crystal; symmetry; case; theory; remark; theoretical bandgap [eV]; observed
farringtonite-type cobalt orthophosphate; P2_1/c; -; r2SCAN+U; -; 3.6; -
Ba5Sb3O; I4/mcm; -; HSE06; -; 0.6; -
In4S4TeSe; Imm2; +1.5% shear strain between [010] and [001]; GGA-PBEsol; -; 1.5; -
CaSnI4; P2/m; -; HSE06; -; 3.0; -
B5N4As; Imm2; -; r²SCAN; -; 0.0; -
Cu2MgO4; I4_1/amd; -; r²SCAN; -; 0.8; -
VOF2; Cc; -; HSE06; -; 3.2; -
LuIn2S4; Imma; -; HSE06; -; 0.0; -
kagome-staircase nickel orthovanadate; -; -; r2SCANh; -; 3.4; band gap 2.35 eV (Kagome staircase, commensurate antiferromagnetic state, single crystal, 1.6 K, optical absorption)
SiGe; P63mc; +0.5% biaxial strain in the (10-10) plane; HSE06; -; 1.0; Si0.5Ge0.5 (alloy, amorphous): optical gap 1.45 eV (film, hydrogenated a-Si,Ge:H, about 50 at.% Ge, glow discharge, Tauc plot)
Sr2TaNiS5; P21; -; r²SCAN; -; 0.3; -
Rb2PdAsP; P2_1/m; -; HSE06; doubtful: the k-points may have missed a band edge, or a crossing of bands; 1.8; -
KRhCdH6; P312; -; HSE06; -; 3.3; -
Mg2TaN3; C2/c; -; HISS+SOC; -; 3.2; -
CdB2PbO6; R-3; +2.4% biaxial strain in the (10-10) plane, other dimensions held; HSE06; -; 2.5; -
BaLaSbO5; Pnma; -; r²SCAN; -; 3.6; -